r2SCAN+rVV10 run on β′-TaRu(111)/trigonal Rb₂PtC₂(101̄0) junction finished: shortest distance across the interface = 1.99 angstrom, dipole potential step across the interface = 2.86 eV
hybrid DFT (HSE06) run on 2H-molybdenum(IV) sulfide, Cl_S–C_S pair (remark: shallow levels aren't counted) finished: highest stable charge state = 1 e, lowest charge at which the defect is stable = -1 e
DFT-PBEsol run on FePtPd₃Ir₃ (Pmm2, no. 25), spins parallel finished: net magnetic moment μ = 0.40 μB/atom
DFT (r2SCAN) run on Ca₂Rh₃IrSi₄ (P4̄m2, no. 115) finished: V_zz(Ca) = 0.83 ×10²¹ V/m², asymmetry parameter η of the Ca EFG tensor = 0.28, unsigned quadrupole coupling constant (QCC) of Ca = 0.817 MHz, maximum calcium nuclear quadrupole resonance (NQR) frequency = 0.174 MHz
DFT (r2SCAN) run on AgScSbS4 (Imma) (remark: has imaginary modes) finished: minimum phonon frequency (negative if imaginary) = -175 cm-1, phonon cutoff frequency = 348 cm-1
DFT (r2SCAN) run on trimagnesium diphosphide (Mg₃P₂) (P3̄m1, no. 164) finished: density of states effective mass for electrons = 0.56 mₑ, N_C (300 K) = 1e+19 cm⁻³, energy difference between the first and second conduction bands = 3.02 eV, hole eff. mass = 0.43 mₑ, density of states effective mass of holes = 0.77 mₑ, effective density of states at the valence band edge at 300 K = 1.7e+19 cm⁻³
r2SCAN+rVV10 with HSE06 band edges run on Ti(0001)/KCl(110) (rock salt type) stack finished: Φ_Bn = 1.31 eV
r2SCAN+rVV10 run on C2H5N5 (P31) finished: in-plane (ab) hole effective mass = 10 mₑ, m*_h,∥c = 8.4 mₑ
DFT (r2SCAN) run on Zr₉Ni₁₁ (I4/m, no. 87) finished: volume per atom = 15.9 Å^3/atom [observed: volume 16.13 Å³/atom (diffraction)]
hybrid DFT (HSE06) run on La2NpZrN4 (P2/m) finished: calculated E_gap = 0.00 eV
r2SCAN with HSE06 band edges run on Sr₂NbN₃ (C2/c, no. 15), V_Nb defect, in the growth that favours it most finished: E_form at the VBM (q = +3) = -0.20 eV, E_form at the VBM (q = +2) = 1.03 eV, E_form at the VBM (q = +1) = 1.71 eV, E_form at the VBM (q = 0) = 3.37 eV, E_form at the VBM (q = -1) = 5.77 eV, E_form at the VBM (q = -2) = 8.32 eV
r2SCAN+rVV10 run on Ba₄CaLa₃Te₈ (R3̄m, no. 166) finished: lightness in the CIE L*a*b* color space = 44, CIELAB a* = 0.00, CIE b* = -17, C* (CIELAB color) = 17
r2SCAN+SOC run on TiVZn2 (P4/mmm) finished: Ti orbital moment for magnetization along [110] = -0.001 μB, V orbital moment for magnetization along [110] = -0.023 μB
DFT (r2SCAN) run on Sc3TaAl8 (R3m) finished: lightness in the CIE L*a*b* color space = 82, CIELAB a* = -1, CIE b* = 2, C* (CIELAB color) = 2
WC run on Pd₂CuSn (Pmma, no. 51) finished: density of states within about 0.4 eV of the Fermi energy = 0.454 states/eV per atom
r2SCAN+rVV10 run on NiBi3 (Im-3) finished: mean Ni Bader volume = 14.8 Å^3, mean Bi Bader volume = 31.1 Å^3